formula, symmetry, case, theory, remark, result, experimental value
GeO2, I-42d, -, r2SCAN, without LO-TO splitting, highest optical phonon frequency at Γ 937 1/cm, "GeO2 (rutile, P42/mnm): highest zone-centre phonon = 870 cm⁻¹ (single crystal, nonpolarized backscattering Raman)"
Rb₂SrOs₂O₇, I4/mmm, -, r2SCAN, -, electric field gradient Vzz at Rb 3.89 ×10²¹ V/m²; EFG asymmetry parameter η at the Rb site 0.00; magnitude of e²qQ/h at the Rb site 12.6 MHz; highest NQR transition frequency for Rb 6.29 MHz; electric field gradient Vzz at Sr 0.68 ×10²¹ V/m²; EFG asymmetry parameter η at the Sr site 0.00, -
CsCdZnF₆, Imma, -, r2SCAN, -, electric field gradient Vzz at Cs -1.46 ×10²¹ V/m²; EFG asymmetry parameter η at the Cs site 0.62; magnitude of e²qQ/h at the Cs site 0.121 MHz; highest NQR transition frequency for Cs 0.025 MHz; electric field gradient Vzz at Cd 4.86 ×10²¹ V/m²; EFG asymmetry parameter η at the Cd site 0.09, -
Sr₂Au₃Zn, Fmmm, -, r2SCAN, -, "Au 5d orbital occupancy per atom 9.8; gold 5d band centre (filled states only, Fermi level at zero) -4.63 eV; Zn 3d orbital occupancy per atom 10; zinc 3d band centre (filled states only, Fermi level at zero) -7.67 eV", -
KNaSmTaO₅, P4/nmm, -, r2SCAN, -, "rms displacement of Ta along c at 298 K 0.066 angstrom; u_rms,⊥c(Ta, 298 K) 0.068 angstrom; rms displacement of O along c at 298 K 0.111 angstrom; u_rms,⊥c(O, 298 K) 0.091 angstrom", -
CaUS₃, Pnma, -, r2SCAN, -, cell volume per atom 23.0 Å³/atom, -
KZrAsO₅, C2/c, -, rev-vdW-DF2, -, calculated Eg^dir 3.171 eV, -
Rb₂Pd₃S₄, Fddd, -, r2SCAN+rVV10, -, net magnetization 0.00 Bohr magnetons per atom, -
Fe3Co5, Im-3m, -, r2SCAN with spin–orbit coupling, -, Fe orbital moment for magnetization along the a axis 0.046 Bohr magnetons, -
LaMnN₂, P1, -, r2SCAN, -, net magnetization 0.00 Bohr magnetons per atom, -
TiAl (110)/InSe (0001) (P6̄m2) junction, -, -, r2SCAN+rVV10, this method failed a lab check: work of separation, separation work 1.18 J m⁻², -
CsCaTaS₄, P2₁/m, -, r2SCAN+rVV10 shifted to the HSE06 gap, -, static index of refraction (electronic only) 2.14; ε∞ 4.60; refractive index at 589 nm 2.25; optical birefringence (λ → ∞) 0.058; 589 nm birefringence 0.075; Abbe number 14, -
HfFeGe, P6̄2m, -, r2SCAN, -, mean atoms-in-molecules (AIM) charge on Hf 1.53 e; mean atoms-in-molecules (AIM) charge on Fe -0.19 e; mean atoms-in-molecules (AIM) charge on Ge -1.33 e, -
MgZnF₄, Pnc2, T = 600 K, r2SCAN, -, κL along a in a single 100 nm grain 2.9 W m-1 K-1; lattice thermal conductivity along the b axis within a single 100 nm grain 2.8 W m-1 K-1; c-axis κph within one 100 nm crystallite 3.1 W m-1 K-1, -
Ca₂NiPdZn, Imm2, -, r2SCAN, -, ε2^inter(0.5 eV) 38; ε2^inter(0.75 eV) 32; ε2^inter(1 eV) 20; ε2^inter(1.25 eV) 21; ε2^inter(1.5 eV) 16; ε2^inter(2 eV) 11, -
Y₄GeSbTe₂, P2/m, -, r2SCAN+rVV10, -, "tellurium 5p band centre (filled states only, Fermi level at zero) -4.07 eV", -
SiO₂, C222₁, "under uniaxial strain of +4.5% in the [001] direction, other dimensions fixed", PBEsol, -, minimum optical phonon frequency ω_min at the Γ point (imaginary modes negative) 29.29 1/cm; average ε∞ 2.181; directionally averaged long-wavelength refractive index 1.477, "unstrained SiO2 (quartz): refractive index = 1.544 (at 589 nm, uniaxial crystal); unstrained SiO2 (α-quartz, P3121): electronic permittivity = 2.4"
SmPt4In, F-43m, -, r2SCAN, -, average Bader volume of Sm 16.6 Å3; average Bader volume of Pt 19.0 Å3; average Bader volume of In 18.0 Å3, -
CuAsSe, Pnma, -, r2SCAN, -, ratio of bulk modulus to shear modulus 2.54; compressional wave velocity 4.31 km/s; shear wave velocity 2.19 km/s; mean acoustic wave velocity 2.45 km/s; Debye temp. 263 K; amorphous limit of the lattice thermal conductivity 0.63 W m-1 K-1, -
La₂AgAu₃, Fmmm, -, r2SCAN, -, ε2^inter(0.5 eV) 55; ε2^inter(0.75 eV) 44; ε2^inter(1 eV) 34; ε2^inter(1.25 eV) 29; ε2^inter(1.5 eV) 22; ε2^inter(2 eV) 7.2, -
H2P2ZrO6, P-3, "sheet, 2 layers", HSE06+D3, -, cleavage energy Ecl 0.23 J m⁻², -
Sr2SiO4, I4/mmm, -, LDA, -, electron effective mass m* 0.52 m0, -
SrBe₂N₂, I4/mcm, -, r2SCAN, -, main Raman peak position 1045 1/cm; area percentage of the strongest Raman peak 31; scattering efficiency of the strongest Raman line 22 ×10⁻⁹ per cm per sr; summed Raman efficiency ΣS_i (all peaks) 71 ×10⁻⁹ per cm per sr; average electronic contribution to the dielectric constant 4.66, -
TiSnS₃Se, Cm, "2D form, 1 ML", r2SCAN+D3(BJ), -, cleavage energy Ecl 0.32 J m⁻², -